{"compound": "Ba₆AuP₂", "space_group": "No. 12", "method": "r²SCAN+rVV10", "V/N [Å³ per atom]": 48.1}
{"compound": "ordered Ge₂.₅Si₀.₅C₂", "space_group": "No. 44", "system": "at 6 GPa", "method": "r2SCAN", "V/N [Å³ per atom]": 13.3}
{"compound": "Sr2Pd4BiAs3", "space_group": "P-4m2", "method": "r2SCAN", "V/N [Å³ per atom]": 21.3}
{"compound": "NbRuIrCu", "space_group": "No. 47", "method": "vdW-DF", "V/N [Å³ per atom]": 15.0}
{"compound": "SmNi₂Si₂", "space_group": "No. 139", "method": "PBEsol", "V/N [Å³ per atom]": 15.0, "expt.": "volume 15.30 Å³/atom (diffraction)"}
{"compound": "LiSeS7", "space_group": "Cm", "method": "r²SCAN+D3(BJ)", "V/N [Å³ per atom]": 21.1}
{"compound": "La₂Au₃Ga₅", "space_group": "No. 72", "method": "r2SCAN", "V/N [Å³ per atom]": 20.6}
{"compound": "Mn₄ZnGa₃", "space_group": "No. 123", "method": "r2SCAN", "V/N [Å³ per atom]": 14.1}
{"compound": "monoclinic CaGe₂O₅", "system": "-1% uniaxial strain along [010]", "method": "r2SCAN", "V/N [Å³ per atom]": 11.4, "expt.": "unstrained CaGe2O5 (P1): volume 11.28 Å³/atom (diffraction)"}
{"compound": "Ag₃CuCl₄", "space_group": "No. 121", "system": "+1.2% biaxial strain in the (100) plane", "method": "PBEsol", "V/N [Å³ per atom]": 23.5}
{"compound": "ordered GaAs₀.₈Sb₀.₂", "space_group": "No. 82", "method": "r2SCAN", "V/N [Å³ per atom]": 23.9}
{"compound": "Cu₂SnTe₃", "space_group": "No. 44", "system": "+1% biaxial strain in the (010) plane", "method": "optB88-vdW", "V/N [Å³ per atom]": 30.9}